formula; symmetry; case; functional; work function [eV]; expt.
V₆MnGa intermetallic; No. 200; (111) face, Ga termination above 3 V; r²SCAN; 3.99; -
Y₂Mn₂Si₂C(20-1); No. 12; C termination above Y; r²SCAN; 3.38; -
tantalum beryllium boride (Ta₂BeB₂); No. 127; (310) face; r²SCAN; 4.23; -
LiSiB(10-10); No. 186; -; r²SCAN; 2.34; -
C49 titanium disilicide(150); -; -; r²SCAN; 4.46; TiSi2 (Fddd): work function = 3.95 eV
Ru2FeSn; Fm-3m; (111) surface, ending in half a plane of Ru over Sn; r²SCAN; 4.39; -
CaCoGa4; Pmma; (001) surface, 20.3 Å film; SG4; 3.08; -
Mn5Si3-type Y₅Si₃(0001); -; Y₃Si₃ termination above 2 Y; r²SCAN; 3.64; Y5Si3 (P63/mcm): work function = 3.5 eV
Mg2Rh3Si; R-3m; (11-20) surface; r²SCAN; 4.13; -
ZrNi2Al4Si; I4/mmm; (112) surface, no spin; r2SCAN+rVV10; 4.30; -
tolbachite (copper dichloride); No. 12; 2D sheet, 2 layers; rev-vdW-DF2; 6.72; -
BaZr2Ir3PtAl2; P4/nmm; (001) surface; r²SCAN; 1.85; -
zirconium molybdenum germanide (Zr₄MoGe₃); No. 140; (210) face; LDA; 4.10; -
Sc6Se2S3; C2/m; (010) surface, 16.4 Å film; PBEsol; 3.41; -
Mn₃FeCo₄ intermetallic; No. 123; (101) face, Mn termination above Co, Mn, Co and Mn; r²SCAN; 3.93; -
ScCo₂CP(001); No. 63; Co termination above C; r²SCAN; 4.95; -
niobium rhenium carbide (Nb₃Re₂C); No. 213; (310) face; r²SCAN; 4.17; -
Sc₅Sb₄Te(010); No. 71; Sc₅Sb₄Te termination above Sc₅Sb₄Te; r2SCAN+rVV10; 3.93; -
Y2IrGe2; C2/m; (010) surface, ending in Y2IrGe2 over Y2IrGe2; r²SCAN; 3.92; -
SrZn₅ intermetallic; No. 62; (100) face; r²SCAN; 3.28; -
hafnium copper germanide (HfCuGe₂); No. 129; (103) face; r²SCAN; 4.50; -
barium iridium gallium germanide (BaIr₂Ga₄Ge); No. 140; (001) face; r²SCAN; 2.57; -
HoRu₂SiC(100); No. 63; HoRu₂SiC termination above HoRu₂SiC; r²SCAN; 4.11; -
CoNi3; R-3m; (11-20) surface, 6.1 Å film; PBEsol; 4.62; -
Ca₂RhZn₃ intermetallic; No. 166; (11-20) face; r²SCAN; 3.23; -
Ti4MoCo3; P4/mmm; (110) surface, 10.7 Å film; HSE06; 4.34; -
rhodium copper selenide (RhCuSe₄); No. 10; (100) face, 4.8 Å film; HSE06; 5.65; -
Ca2Pt2Ag; Immm; (011) surface, ending in Pt over Ca; r²SCAN; 3.19; -
TbRhIn intermetallic; No. 189; (0001) face, Tb₃Rh termination above Rh₂In₃; r²SCAN; 3.18; -
cesium neodymium copper telluride (CsNdCuTe₃); No. 63; (011) face; r2SCAN+rVV10; 5.21; -
Ti₅NbBi₂ intermetallic; No. 115; (001) face, Bi termination above 2 Ti; r²SCAN; 3.71; -
InSbS₂(0001); No. 166; Sb termination above S; r2SCAN+rVV10; 3.20; -